1. YCu3(OH)6Cl3 (P-3m1, No. 164), 300 K: r2SCAN median speed (heat carriers) 2.7 km/s
2. TiTa2Nb (F-43m, No. 216): r2SCAN interband ε2 (3 eV) 17, interband ε2 (5 eV) 20
3. CaScPd2Al4 (Amm2, No. 38): r2SCAN quadrupole coupling size (Sc) 17.3 MHz, highest NQR line (Sc) 3.36 MHz
4. LaAgSe2 (P-42_1m, No. 113): r2SCAN+rVV10 distance to the next valence band 0.34 eV
5. Al0.4375Ga0.5625N/In0.125Al0.375Ga0.5N interface, strained to GaN (0001): HSE06 with spin–orbit coupling electron barrier from the first layer into the second -0.455 eV, computed first layer's gap 4.003 eV, computed second layer's gap 3.254 eV
6. K2HgGeI6 (R3, No. 146): HSE06 lattice constant a 8.310 Å, lattice constant c 24.54 Å
7. Na2AgSb (Cmcm, No. 63): r2SCAN lattice constant a 9.230 Å, lattice constant b 7.911 Å, lattice constant c 5.752 Å, density 4.359 g/cm³, mean distance to the nearest neighbour 2.944 Å [lab value: a = 9.292, b = 7.903, c = 5.773 Å (diffraction, on the paper's own axes)]
8. trigonal Sc2C(0001)/tetragonal PdSe(001): r2SCAN+rVV10 shortest distance across 2.54 Å, interface dipole -0.904 eV
9. Zr2Pt2GaBi (I-42d, No. 122), substitutional N on the Bi site: DD-RSH-CAM transition level above valence band (-2/-3) 0.83 eV, transition level below conduction band (-2/-3) 0.23 eV, transition level above valence band (-3/-4) 1.05 eV, transition level below conduction band (-3/-4) 0.01 eV
10. Co2PtNi2Al5 (I4mm, No. 107): r2SCAN computed band gap 0.00 eV
11. AgInSnBr6 (P4_2nm, No. 102): r2SCAN+rVV10 mean Bader basin volume (Ag) 19.9 Å³, mean Bader basin volume (In) 15.6 Å³, mean Bader basin volume (Sn) 23.1 Å³, mean Bader basin volume (Br) 36.9 Å³
12. Ta2NiBe3 (R-3m, No. 166): r2SCAN density 10.58 g/cm³, energy above competing phases 79 meV/atom, cohesive energy 5.59 eV/atom, states at Fermi level 0.53 per eV per atom
13. La3InO6 (Cmc2_1, No. 36), excess electron self-trapped as a small polaron: r2SCAN trapping energy 0.26 eV, level below conduction band 1.56 eV, distortion energy 1.30 eV
14. Pb3MgSe4 (R-3m, No. 166): r2SCAN energy of formation -0.84 eV per atom
15. Li2CdSiSe3Te (Cm, No. 8), P = 0.5 GPa: AK13 computed smallest direct gap 2.732 eV
16. EuAg2GeSe4 (I222): r2SCAN+rVV10 net moment 0.00 μB per atom
17. Pt4Te3I4 (P-1): r2SCAN+rVV10 energy of formation -0.25 eV per atom
18. LaHf2Co9 (R-3m, No. 166): r2SCAN with spin–orbit coupling magnetic hardness parameter 1.44, bound on the energy product 132 kJ/m³, spin magnetisation 0.81 T
19. monoclinic CaGa2O4, substitutional Pm on the Ca site, crystallographic site 4e at (0.46, 0.24, 0.15), synthesis conditions most favoring the defect: r2SCAN with HSE06 band edges (remark: further charges may be stable) formation energy with Fermi level at valence band top (charge +1) -3.26 eV, formation energy with Fermi level at valence band top (charge 0) 1.57 eV
20. LaMoO3 (Cmcm, No. 63): r2SCAN+U energy of formation -2.87 eV per atom
21. ordered FeGa0.5Al0.5 (Pm-3m, No. 221): r2SCAN lattice constant a 5.868 Å
22. Nd(IO3)3 (P2_1/c, No. 14), substitutional Mg on the Nd site: DD-RSH-CAM (remark: further charges may be stable; 4f levels left out) transition level above valence band (+2/-1) 1.95 eV, transition level below conduction band (+2/-1) 4.36 eV
23. Ba2CaPd4Bi3 (P-4m2, No. 115): r2SCAN+rVV10 volume 26.1 Å³ per atom
24. Rh4CuAl5 (P-6m2, No. 187): optB86b-vdW computed band gap 0.00 eV